When InGa4Sb5 (space group R3m) is calculated with r2SCAN+rVV10, the modulus of rigidity (G) is 31.2 GPa, the tensile modulus is 78.3 GPa, the ν is 0.25, the theoretical density is 5.61 g/cm3, the incompressibility K is 52.9 GPa and the universal elastic anisotropy (A_U) is 0.44.
When SrFe2P2 (space group I4/mmm) is calculated with DFT (r2SCAN), the modulus of rigidity (G) is 44.4 GPa, the tensile modulus is 108 GPa, the ν is 0.21, the theoretical density is 4.90 g/cm3, the incompressibility K is 60.7 GPa and the universal elastic anisotropy (A_U) is 0.50.
We ran DFT (r2SCAN) on TiPd6Al (space group P4/mmm) and found that its modulus of rigidity (G) is 73.1 GPa, its tensile modulus is 194 GPa, its ν is 0.33, its theoretical density is 10.1 g/cm3, its incompressibility K is 189 GPa and its universal elastic anisotropy (A_U) is 1.2.
We ran DFT (r2SCAN) on Zr2Co5GaB2 (space group P4/mbm) and found that its modulus of rigidity (G) is 105 GPa, its tensile modulus is 267 GPa, its ν is 0.27, its theoretical density is 8.22 g/cm3, its incompressibility K is 192 GPa and its universal elastic anisotropy (A_U) is 0.36.
We ran DFT (r2SCAN) on RuSi2 (space group Cmce) and found that its modulus of rigidity (G) is 123 GPa and its tensile modulus is 306 GPa.
We ran r2SCAN+rVV10 on GaTeF (space group Pnnm) and found that its modulus of rigidity (G) is 16.6 GPa, its tensile modulus is 41.6 GPa, its ν is 0.25, its theoretical density is 5.23 g/cm3, its incompressibility K is 25.8 GPa and its universal elastic anisotropy (A_U) is 1.1.
When Mn2FeV3(PO4)6 (space group P1) is calculated with r2SCAN+U, the modulus of rigidity (G) is 58.3 GPa, the tensile modulus is 154 GPa, the ν is 0.32, the theoretical density is 3.37 g/cm3, the incompressibility K is 144 GPa and the universal elastic anisotropy (A_U) is 0.15.
We ran DFT (r2SCAN) on Sc4Al2O (space group I4/mmm) and found that its modulus of rigidity (G) is 38 GPa and its tensile modulus is 99 GPa.
When HfSiAs (space group P4/nmm) is calculated with DFT (r2SCAN), the modulus of rigidity (G) is 87 GPa and the tensile modulus is 213 GPa.
We ran DFT (r2SCAN) on KRh2P2 (space group I4/mmm) and found that its modulus of rigidity (G) is 37.0 GPa, its tensile modulus is 92.2 GPa, its ν is 0.25, its theoretical density is 5.09 g/cm3, its incompressibility K is 50.2 GPa and its universal elastic anisotropy (A_U) is 3.2.
When Mn3Ti5N5 (space group P4/mmm) is calculated with DFT (r2SCAN), the modulus of rigidity (G) is 141 GPa and the tensile modulus is 339 GPa.
When Zr3TiZn2 (space group P4/mmm) is calculated with DFT (r2SCAN), the modulus of rigidity (G) is 35.5 GPa, the tensile modulus is 95.8 GPa, the ν is 0.35, the theoretical density is 6.51 g/cm3, the incompressibility K is 105 GPa and the universal elastic anisotropy (A_U) is 1.4.
When Sc4GaSe2S (space group P2/m) is calculated with DFT (r2SCAN), the modulus of rigidity (G) is 51.1 GPa, the tensile modulus is 127 GPa, the ν is 0.25, the theoretical density is 4.57 g/cm3, the incompressibility K is 83.2 GPa and the universal elastic anisotropy (A_U) is 0.77.
We ran DFT (r2SCAN) on o-Fe7C3 (space group Pnma) and found that its modulus of rigidity (G) is 90.8 GPa, its tensile modulus is 243 GPa, its ν is 0.34, its theoretical density is 7.78 g/cm3, its incompressibility K is 246 GPa and its universal elastic anisotropy (A_U) is 0.14. Experimentally, Fe7C3 (hexagonal, ferromagnetic, P63mc) has a bulk modulus of 186 GPa (300 K, powder XRD in diamond-anvil cell). Experimentally, Fe7C3 (phase not stated) has a density of 7.61 g/cm³ (ferromagnetic, powder X-ray diffraction).
We ran DFT (r2SCAN) on HfTa2 (space group P63/mmc) and found that its modulus of rigidity (G) is 31 GPa and its tensile modulus is 87 GPa.
We ran DFT (r2SCAN) on PdAg2Zn4 (space group P2/m) and found that its modulus of rigidity (G) is 24.1 GPa, its tensile modulus is 67.1 GPa, its ν is 0.39, its theoretical density is 9.03 g/cm3, its incompressibility K is 103 GPa and its universal elastic anisotropy (A_U) is 2.2.